Calculated properties

The (116) surface of Ni7ZnP2 (space group I4/mmm) was studied in r²SCAN, where its adsorption energy of O by r2SCAN equals -0.39 eV, its adsorption energy of N by r2SCAN equals -0.72 eV and its adsorption energy of N less that of O by r2SCAN equals -0.332 eV.
Within PET-OMat-S (machine-learned potential), NaGeO6I (space group P312) (ε_biax = -3% in the (0001) plane, all other strains zero) is found to have a lowest optical phonon at the zone centre (negative if imaginary) of 154.2 cm⁻¹.
Electrons in Zn2SiO4 (space group R-3) was studied in r2SCAN+SOC, where its Seebeck coefficient at 300 K (doping 1e+18 per cm³) equals -372 μV/K, its Seebeck coefficient at 300 K (doping 1e+19 per cm³) equals -184 μV/K and its Seebeck coefficient at 300 K (doping 1e+20 per cm³) equals -55 μV/K.
PrSO4Cl (space group P2_1/c) was studied in r²SCAN, where its rms displacement at 298 K (Pr, a) equals 0.077 Å, its rms displacement at 298 K (Pr, b) equals 0.078 Å, its rms displacement at 298 K (Pr, c) equals 0.095 Å, its rms displacement at 298 K (S, a) equals 0.072 Å, its rms displacement at 298 K (S, b) equals 0.077 Å and its rms displacement at 298 K (S, c) equals 0.086 Å.
Sr2H2IBr (space group P4mm) was studied in r2SCAN+rVV10, where its electron density of states mass equals 0.79 m_e, its effective density of conduction states at 300 K equals 1.8e+19 per cm³, its distance to the next conduction band equals 0.24 eV, its hole mass equals 0.79 m_e, its hole density of states mass equals 0.92 m_e and its effective density of valence states at 300 K equals 2.2e+19 per cm³.
Within r2SCAN+rVV10 with HSE06 band edges, orthorhombic CrB (010) on a trigonal Pr2O2S (0001) substrate, coincidence cell 3 (remark: this method failed a lab check: a barrier's change between two metals on one substrate; 4f levels left out) is found to have an electron barrier of 1.22 eV and a hole barrier of 2.66 eV.
A H interstitial in Hf3SiO8 (space group I-42m) (in the growth environment that most promotes this defect) was studied in r2SCAN with HSE06 band edges, where its formation energy with Fermi level in mid gap equals 1.41 eV.
Within r²SCAN, perovskite TaKO3 (uniaxial [001] strain of +1.2%) is found to have a volume of 13 Å³ per atom. Experimentally, unstrained TaKO3 (Pm-3m) has a volume of 12.69 Å³/atom (298 K, diffraction).